r²SCAN run on AuAgCl6 (R-3, rhombohedral), -1% biaxial strain parallel to (0001) finished: calculated band gap = 0.50 eV
r2SCAN+rVV10 run on BaNiCu (P21/m) finished: calculated band gap = 0.00 eV
HSE06+D3(BJ) run on SnSTe (P3m1) finished: calculated band gap = 0.00 eV
r²SCAN run on W3TeS5 (P31m) finished: calculated band gap = 0.84 eV
HSE run on Ga6Al2As7Sb (Cm) finished: calculated band gap = 1.25 eV
GGA-PBEsol run on HfNbAg (P4/nmm, tetragonal), (100) surface, thickness t = 8.5 Å finished: calculated band gap = 0.00 eV
HSE06+D3(BJ) run on In2S2BrI (Pmm2) finished: calculated band gap = 2.32 eV
r²SCAN run on BaNi2Zn (Pmma, orthorhombic) finished: calculated band gap = 0.00 eV
CAM-B3LYP+SOC run on Hg2Te2Se3S (Cm, monoclinic), +0.75% biaxial strain parallel to (001) finished: calculated band gap = 3.44 eV
revTPSS run on Pb5CdSe3Te3 (P3m1) finished: calculated band gap = 0.64 eV
r²SCAN run on Ca2PdAu (Fm-3m, cubic) finished: calculated band gap = 0.00 eV
HSE run on CaTiF5 (C2/c) finished: calculated band gap = 3.30 eV
r²SCAN run on Rh5Zn3 (Cmmm) finished: calculated band gap = 0.00 eV
HSE run on NiPt (Pmmn, orthorhombic) finished: calculated band gap = 0.00 eV [measured: Pt0.5Ni0.5 (alloy, disordered fcc, Fm-3m): band gap 0 eV (a metal, no gap)]
HSE run on Li2Cd2TeO6 (C2/m, monoclinic) finished: calculated band gap = 3.40 eV
HSE run on Ag2CdGeS2Se2 (Fmm2) finished: calculated band gap = 1.20 eV
HSE run on Ba2SrGa2As4 (C2/m, monoclinic) finished: calculated band gap = 0.43 eV
revPBE+D3 run on In4Se3 (Pnnm, orthorhombic) finished: calculated band gap = 0.09 eV [measured: band gap 0.65 eV]
BEEF-vdW run on CoSn, (10-10)-oriented slab, thickness ~10 Å, Si replacing the outermost Sn atoms finished: calculated band gap = 0.00 eV
SOGGA11 run on Au5Si (P-62m) finished: calculated band gap = 0.00 eV
r2SCAN+U run on MnSe2O5 (Pbcn, orthorhombic) finished: calculated band gap = 2.62 eV
HSEsol run on BaSrLa2V2O8 (Amm2, orthorhombic) (remark: doubtful) finished: calculated band gap = 0.63 eV
HSEsol run on CaAl2S4 (I422, tetragonal), under uniaxial strain of +0.8% in the [100] direction finished: calculated band gap = 4.47 eV [measured: CaAl2S4 (Fddd): optical gap 4.83 eV (at 13 K, by optical absorption, on a single crystal)]
HSE run on SrRhO3 (Pnma, orthorhombic) finished: calculated band gap = 0.37 eV